Computed values

GGA-PBEsol predicts that ordered Sn0.25Si0.75 (P3m1) (external pressure of 1 GPa) has a mean atomic volume of 22.9 A^3/atom.
r²SCAN gives O8U3 (P-62m) a mean atomic volume of 15.1 A^3/atom. In the lab, O8U3 (C222) shows a volume of 15.08 Å³/atom (diffraction).
HSE06 predicts that Au4Cu (I4/mmm) has a mean atomic volume of 16.5 A^3/atom.
r²SCAN predicts that Mn3P4Ru3Zn (P-6m2) has a mean atomic volume of 13.3 A^3/atom.
r²SCAN gives AsCsO8P2 (R-3) a mean atomic volume of 14.6 A^3/atom.
r²SCAN gives HfNb4Mn5 (P4/mmm) a mean atomic volume of 14.4 A^3/atom.
BEEF-vdW predicts that ClLa2O (R-3m) has a mean atomic volume of 21.7 A^3/atom.
r²SCAN gives Fe3Ir4Ni2 (C2/m) a mean atomic volume of 12.8 A^3/atom.
r²SCAN predicts that BaPdPtZn (R3m) has a mean atomic volume of 23.5 A^3/atom.
r²SCAN+rVV10 predicts that C14 Os2Y has a mean atomic volume of 17.7 A^3/atom.
HSE06 gives O6ReSrTe (P312) a mean atomic volume of 14.7 A^3/atom.
r²SCAN+rVV10 gives FrH5K4 (C2/m) a mean atomic volume of 24.4 A^3/atom.
r²SCAN+U gives Ba4CoNbO8 (Cmmm) a mean atomic volume of 15.8 A^3/atom.
r²SCAN+rVV10 gives Ba6ClGe2I3 (C2/m) a mean atomic volume of 41.4 A^3/atom.
r²SCAN+rVV10 gives Cs2Er2NpSe6 (C2/m) a mean atomic volume of 33.9 A^3/atom.
r²SCAN+rVV10 predicts that SnTe (F-43m) has a mean atomic volume of 45.1 A^3/atom. Measurements on SnTe (Fm-3m) find a volume of 31.45 Å³/atom (diffraction).